PET-OMat-S (machine-learned potential) predicts that delafossite CuScO2 (R-3m) has a mean atomic volume of 13.1 Å^3/atom. In experiments on it, the volume is 12.75 Å³/atom (diffraction).
r2SCANh predicts that tetragonal CsMgSb (No. 129) has a formation enthalpy of -0.77 eV per atom.
r2SCAN+rVV10 predicts that rhombohedral BiIrS3 (No. 148) has a ρ_calc of 7.56 g/cc and an E_coh of 4.26 eV per atom.
r2SCAN gives rhombohedral SrGa2As2O7 (No. 155) a magnetic moment per atom of 0.00 μ_B/atom.
PET-OMAD-S (machine-learned potential) gives tetragonal ZrSnS4 (No. 82) a formation enthalpy of -0.73 eV per atom.
r2SCAN gives Tm4IrHg3 (P4/mmm) a mean atomic volume of 22.7 Å^3/atom.
PBEsol predicts that cubic Rb4BrF3 (No. 221) has a θ_D from the mean sound velocity of 188.9 K.
r2SCAN gives Cd5OS4 (I-4m2) a magnetic moment per atom of 0.00 μ_B/atom.
r2SCAN gives cubic TlPaO3 (No. 221) a ρ_calc of 9.57 g/cc and an E_coh of 6.34 eV per atom.
PBE gives rhombohedral yttrium scandate (YScO3) (No. 155) a lowest optical phonon frequency at Γ (imaginary shown as negative) of 156.3 cm⁻¹.
PBEsol predicts that benitoite (BaTiSi3O9) ((10-10) plane strained biaxially by +1%) has a computed direct gap E_g,dir of 3.252 eV.
PET-MAD-S 1.6 (machine-learned potential) predicts that TiP-type ZrAs (P63/mmc) (+2% biaxial strain in the (0001) plane) has a ΔE vs. the undeformed cell of 6.745 meV atom⁻¹ and a direction-averaged in-plane stress σ_ip (positive for tension) of 2.696 GPa.